crystal & symmetry & case & functional & remark & result & experimental value \\
\hline
Ga$_{2}$Co$_{3}$Zr & No. 164 & - & r2SCAN meta-GGA & - & net spin moment 0.00 μ_B/atom & - \\
Li2H6PtO6 & P-3 & - & rVV10 & - & E$_{f}$ -1.25 eV/atom & - \\
cubic V$_{2}$ZrO$_{7}$ & No. 205 & bromine dopant on an oxygen site (next to 1 V), 1 out of 28 & r2SCAN meta-GGA & - & net spin magnetisation per cell 1 Bohr magnetons; maximum site-projected spin moment 0.636 Bohr magnetons & - \\
I4/mmm Hf3Te2(001) on Fm-3m TiN(100) & - & - & r2SCAN+rVV10 & - & work of separation per unit area 0.647 J/m2; shortest interfacial contact distance 3.11 Å; contact potential difference 1.33 eV & - \\
CoCuF$_{7}$ & No. 74 & - & r2SCAN+U & - & average self-force constant of Cu 379 N/m; average self-force constant of Co 543 N/m; average self-force constant of F 147 N/m & - \\
MgBiIO$_{6}$ & No. 149 & - & r2SCAN shifted to the HSE06 gap & - & real part of the refractive index at 589 nm with the electric field perpendicular to c 2.17; refractive index n$_{c}$ at 589 nm 2.18 & - \\
KBiSO$_{4}$Cl$_{2}$ & No. 19 & - & r2SCAN meta-GGA & - & m*$_{h}$,∥c 2.7 m_e; hole eff. mass (b direction) 4.1 m_e; a-axis hole mass m$_{h}$,a 7.5 m_e & - \\
β-Ga2O3 & C2/m & Cl on O's site next to interstitial H & r2SCAN meta-GGA & - & charge-state transition level (2+/0) referenced to the VBM 3.21 eV & - \\
Mg2Ru5SiP2 & P4/mbm & - & r2SCAN meta-GGA & - & absorption cross section per unit volume of a small sphere in water from 400 to 700 nm 13 μm²/μm³; absorption cross section per unit volume of a small sphere in water from 700 to 1350 nm 8.3 μm²/μm³ & - \\
Ba3Pd2Al9 & Immm & - & r2SCAN meta-GGA & - & E$_{f}$ -0.42 eV/atom & - \\
RhKSe$_{2}$ & No. 164 & - & DFT (PBEsol) & without LO-TO splitting & top zone-centre optical mode 240 1/cm & - \\
Tl$_{2}$TeI$_{6}$ & No. 14 & - & HSE06 hybrid DFT & - & volume per atom 43.8 Å^3/atom & volume 40.12 Å³/atom (diffraction) \\
PdRb$_{2}$F$_{4}$ & No. 123 & - & r2SCAN meta-GGA & - & volume per atom 20.9 Å^3/atom & - \\
wurtzite AlN & - & vacant nitrogen site next to a silicon dopant on an aluminum site & r2SCAN meta-GGA & Si_Al–v_N(+4) may not be converged & charge-state transition level (4+/2+) referenced to the VBM -0.09 eV & - \\
NbTiCAs & No. 186 & - & PET-MAD-S 1.6 (machine-learned potential) & without LO-TO splitting & top zone-centre optical mode 547 1/cm & - \\
RhMn$_{4}$S$_{8}$ & No. 12 & - & r2SCAN meta-GGA & may be too low, without LO-TO splitting & maximum phonon frequency 364 1/cm & - \\